Simulation summary

B1 LiCl | GGA-PBEsol | direction-averaged CLTE at 300 K 40.94 ×10⁻⁶ K⁻¹ | thermodynamic Grüneisen parameter γ_th at 300 K 1.853 | isobaric heat capacity at 300 K 48.98 J/(mol K) | entropy at 298.15 K 57.48 J/(mol K); vs observed: linear thermal expansion coefficient 44 10⁻⁶/K (rocksalt, 293 K), Grüneisen parameter 1.52 (298 K, thermal expansion), heat capacity 48 J/(mol K) (298.15 K, evaluated compilation), standard entropy 59.33 J/(mol K) (298.15 K)
tetragonal ordered Hf0.5Ti0.5NiSn in P-4m2 | GGA-PBEsol | direction-averaged CLTE at 300 K 8.256 ×10⁻⁶ K⁻¹ | thermodynamic Grüneisen parameter γ_th at 300 K 1.565 | isobaric heat capacity at 300 K 70.77 J/(mol K) | entropy at 298.15 K 93.06 J/(mol K)
zinc-blende AlAs | PET-OMAD-S (machine-learned potential) | direction-averaged CLTE at 300 K 3.844 ×10⁻⁶ K⁻¹ | thermodynamic Grüneisen parameter γ_th at 300 K 0.484 | isobaric heat capacity at 300 K 44.40 J/(mol K) | entropy at 298.15 K 56.46 J/(mol K); vs observed: linear thermal expansion coefficient 5.2 10⁻⁶/K (sphalerite, 300 to 1100 K, mean, from lattice parameter data), Grüneisen parameter 0.66 (high-temperature value, thermal expansion), heat capacity 46 J/(mol K) (single crystal), standard entropy 60.2 J/(mol K) (cubic, 298 K)
cubic Ru3OsSi4 in Im-3m | PET-OMAD-S (machine-learned potential) | direction-averaged CLTE at 300 K 9.371 ×10⁻⁶ K⁻¹ | thermodynamic Grüneisen parameter γ_th at 300 K 2.433 | isobaric heat capacity at 300 K 181.44 J/(mol K) | entropy at 298.15 K 204.16 J/(mol K)
wakefieldite (YVO4) | PET-OMAD-S (machine-learned potential) | direction-averaged CLTE at 300 K 4.016 ×10⁻⁶ K⁻¹ | thermodynamic Grüneisen parameter γ_th at 300 K 0.671 | isobaric heat capacity at 300 K 112.20 J/(mol K) | entropy at 298.15 K 116.22 J/(mol K); vs observed: linear thermal expansion coefficient 7.3 10⁻⁶/K, heat capacity 115 J/(mol K) (zircon, 298 K)
rock-salt LiBr in Fm-3m, under 10 GPa | PET-OMAD-S (machine-learned potential) | direction-averaged CLTE at 300 K 14.16 ×10⁻⁶ K⁻¹ | thermodynamic Grüneisen parameter γ_th at 300 K 1.401 | isobaric heat capacity at 300 K 45.38 J/(mol K) | entropy at 298.15 K 58.42 J/(mol K); vs observed: LiBr (B1, Fm-3m) at ambient pressure: standard entropy 74.06 J/(mol K) (298.15 K); LiBr (Fm-3m) at ambient pressure: linear thermal expansion coefficient 49.8 10⁻⁶/K (300 K), heat capacity 48.94 J/(mol K) (298.15 K); LiBr (NaCl structure, Fm-3m) at ambient pressure: Grüneisen parameter 1.88 (298 K, thermal expansion data)
tetragonal ordered Mg0.5Zn0.5O in P4/mmm | PET-OMAD-S (machine-learned potential) | direction-averaged CLTE at 300 K 14.22 ×10⁻⁶ K⁻¹ | thermodynamic Grüneisen parameter γ_th at 300 K 2.106 | isobaric heat capacity at 300 K 41.46 J/(mol K) | entropy at 298.15 K 37.44 J/(mol K)
CsCl-type LiHg in Pm-3m | GGA-PBEsol | direction-averaged CLTE at 300 K 36.27 ×10⁻⁶ K⁻¹ | thermodynamic Grüneisen parameter γ_th at 300 K 1.932 | isobaric heat capacity at 300 K 49.20 J/(mol K) | entropy at 298.15 K 79.46 J/(mol K)
rock-salt SrTe in Fm-3m | PET-OMAD-S (machine-learned potential) | direction-averaged CLTE at 300 K 14.03 ×10⁻⁶ K⁻¹ | thermodynamic Grüneisen parameter γ_th at 300 K 1.231 | isobaric heat capacity at 300 K 49.70 J/(mol K) | entropy at 298.15 K 92.14 J/(mol K)
tetragonal ordered Cs0.5Rb0.5Cl in P4/mmm | GGA-PBEsol | direction-averaged CLTE at 300 K 38.15 ×10⁻⁶ K⁻¹ | thermodynamic Grüneisen parameter γ_th at 300 K 1.677 | isobaric heat capacity at 300 K 51.96 J/(mol K) | entropy at 298.15 K 101.46 J/(mol K)
ilmenite-type MgSnO3 | GGA-PBEsol | direction-averaged CLTE at 300 K 7.627 ×10⁻⁶ K⁻¹ | thermodynamic Grüneisen parameter γ_th at 300 K 1.241 | isobaric heat capacity at 300 K 95.40 J/(mol K) | entropy at 298.15 K 83.55 J/(mol K)
rock-salt HfN in Fm-3m | GGA-PBEsol | direction-averaged CLTE at 300 K 6.078 ×10⁻⁶ K⁻¹ | thermodynamic Grüneisen parameter γ_th at 300 K 1.839 | isobaric heat capacity at 300 K 40.02 J/(mol K) | entropy at 298.15 K 44.14 J/(mol K); vs observed: linear thermal expansion coefficient 6.9 10⁻⁶/K (293 to 1373 K, porosity 3.1%), heat capacity 39.4 J/(mol K) (298.15 K), standard entropy 45 J/(mol K) (298 K)